First-principles data

Crystal, Symmetry, Case, measured, Functional, γel [mJ/(mol K²)]
fluorite-type cobalt disilicide (CoSi2), -, -, Sommerfeld coefficient = 3.69 mJ/(mol K²) (low-temperature specific heat), PBEsol+DMFT, 2.556
Cu3FeTa4, #123, -, -, PBEsol+DMFT, 22.864
CdNRhSr2, #123, -, -, PBEsol+DMFT, 4.570
(110) Al3Co2Zn surface, #123, thickness t = 8.1 Å, -, PBEsol+DMFT, 19.164
Ga3LaRu, #107, -, -, PBEsol+DMFT, 7.680
RhCo6Pt, P4/mmm, -1.5% biaxial strain in the (100) plane, -, PBEsol+DMFT, 97.04
(100) IrNi2Rh surface, #119, thickness t = 7.2 Å, -, PBEsol+DMFT, 26.624
CaNbIr2Al, I-4m2, "(100) surface, 8.3 Å film", -, PBEsol+DMFT, 9.210
hexagonal iron germanide (FeGe), -, -, "FeGe (P213): Sommerfeld coefficient = 10.6 mJ/(mol K²) (at low temperatures, from the heat capacity, on single crystals)", PBEsol+DMFT, 41.10
Ag3Ni5, #65, -, -, PBEsol+DMFT, 129.84
rock-salt niobium carbide (NbC), #225, -, "Sommerfeld coefficient = 3 mJ/(mol K²) (from the normal state's heat capacity, on a pressed powder)", PBEsol+DMFT, 1.824
AlCuMo6, #200, -, -, PBEsol+DMFT, 12.744
TiCu3, Pm-3m, -, -, PBEsol+DMFT, 24.348
Hf4TiVN4, Cm, -, -, PBEsol+DMFT, 15.43
Se4Sn2Te2Ti, #12, under biaxial strain of -2% in the (001) plane, -, PBEsol+DMFT, 8.937
NiSi2Ta, #63, -, -, PBEsol+DMFT, 4.720
CaCo2Sn7, #139, -, -, PBEsol+DMFT, 13.01
AlCo2Ni, #123, -, -, PBEsol+DMFT, 54.84
(0001) chrome carbide surface (Cr3C2), #167, thickness t = 4.5 Å, -, PBEsol+DMFT, 41.150
Cu3In2Ni, #164, under biaxial strain of +2.4% in the (10-10) plane, -, PBEsol+DMFT, 4.818
Mo3Pt5, #65, -, -, PBEsol+DMFT, 22.752
HfTiZr2O2, Pm, -, -, PBEsol+DMFT, 4.596
cobalt monogermanide (CoGe), #191, -, -, PBEsol+DMFT, 2.126
HfNbSi, #46, -, -, PBEsol+DMFT, 4.647
AlCo4GeIn2, #47, under biaxial strain of +1.5% in the (001) plane, -, PBEsol+DMFT, 45.568
V6AlGa, P-4m2, -, -, PBEsol+DMFT, 62.536
TaMoN2, Pmma, -, -, PBEsol+DMFT, 4.984
La2RuSi, R3m, -, -, PBEsol+DMFT, 7.904
ZnNi2Sb, Fm-3m, on the lattice of MgNi2Sb, -, PBEsol+DMFT, 3.976
CoCu4Al2, R-3m, -, -, PBEsol+DMFT, 10.752
MoTe2, Pnnm, -, -, PBEsol+DMFT, 2.667
La2Rh2Ag, P2/m, -, -, PBEsol+DMFT, 6.965